First-principles data

DFT-r2SCAN predicts that the Ca-Ir-Sn compound CaIrSn (space group P4/nmm) (at 3 gigapascals) has a V/N of 22 Å3/atom.
r2SCAN+rVV10 predicts that Sr4BiNTe (space group I4mm) has a V/N of 31 Å3/atom.
r2SCAN+U gives AlB2CoO6 (space group C2/c) a V/N of 7 Å3/atom.
r2SCAN+rVV10 predicts that In5As3Se3 (space group Pmm2) has a V/N of 29 Å3/atom.
DFT-r2SCAN gives the La-Mg-Ni compound La23Mg4Ni7 (space group P63mc) a V/N of 30 Å3/atom.
DFT-r2SCAN predicts that C3NNb2Ti2 (space group R-3m) has a V/N of 11 Å3/atom.
BEEF-vdW predicts that HHoS (space group P-6m2) has a V/N of 15 Å3/atom.
WC gives the Ba-Au-Sn compound BaAuSn (space group P63/mmc) (remark: doubtful: it relaxed to a cell whose proportions differ from the given one's by over 8%) a V/N of 30 Å3/atom.
DFT-PBEsol gives PRbSe3 (space group Immm) a V/N of 30 Å3/atom. As measured, PRbSe3 (P3121) has a volume of 29.22 Å³/atom (100 K, diffraction).
r2SCAN+rVV10 gives the Ni-Au-Al compound Ni2AuAl4 (space group R-3m) a V/N of 15 Å3/atom.
DFT-PBEsol predicts that MgZnSe2 (space group Pmc21) has a V/N of 24 Å3/atom.
DFT (LDA) predicts that C2MoN2Zr3 (space group P-6m2) has a V/N of 11 Å3/atom.
DFT-HSE06 gives Li7Ag2 (space group P-31m) a V/N of 18 Å3/atom.
DFT-r2SCAN gives ScAg7As (scandium silver arsenide) (space group P4/nmm) a V/N of 18 Å3/atom.
DFT-r2SCAN predicts that CaMnRhGe2 (space group I-4m2) has a V/N of 18 Å3/atom.
r2SCAN+rVV10 predicts that Na2UO4 (sodium uranium oxide) (space group P2/m) has a V/N of 16 Å3/atom. Experimentally, Na2UO4 (Pccn) has a volume of 14.49 Å³/atom (diffraction).